{"formula": "orthorhombic AgInGa", "sg": "Pmmm", "xc": "r²SCAN", "volume [Å³ per atom]": 20.7}
{"formula": "IrPtSn4", "sg": "P4/mmm", "xc": "PBEsol", "volume [Å³ per atom]": 21.8}
{"formula": "cubic ScNi₄Li", "sg": "F-43m", "xc": "OFR2", "volume [Å³ per atom]": 12.4}
{"formula": "hexagonal SrCaAu₄", "sg": "P6/mmm", "xc": "r²SCAN", "volume [Å³ per atom]": 24.0}
{"formula": "monoclinic BaY₂Si₂S₈", "sg": "Cc", "xc": "r²SCAN", "volume [Å³ per atom]": 23.9}
{"formula": "CSe2", "sg": "P42/mnm", "xc": "MACE-MPA-0+D3(BJ) (machine-learned potential)", "volume [Å³ per atom]": 28.6}
{"formula": "monoclinic Co₂Ni₃Pt₃Al₄", "sg": "Pm", "xc": "EAM (force field)", "remark": "doubtful: it relaxed to a cell whose proportions differ from the given one's by over 8%", "volume [Å³ per atom]": 13.5}
{"formula": "Nb3Au", "sg": "Pm-3n", "xc": "PBEsol", "volume [Å³ per atom]": 17.3, "experiment": "volume = 17.66 Å³/atom (diffraction)"}
{"formula": "orthorhombic PbPuO₄", "sg": "Pbcm", "xc": "r²SCAN", "volume [Å³ per atom]": 14.8}
{"formula": "monoclinic KIBr", "sg": "C2/m", "xc": "r2SCAN+rVV10", "volume [Å³ per atom]": 39.8}
{"formula": "CaInSiH", "sg": "P3m1", "xc": "LDA", "volume [Å³ per atom]": 18.5}
{"formula": "monoclinic Zr₈ZnSn₂", "sg": "C2/m", "xc": "r²SCAN", "volume [Å³ per atom]": 22.0}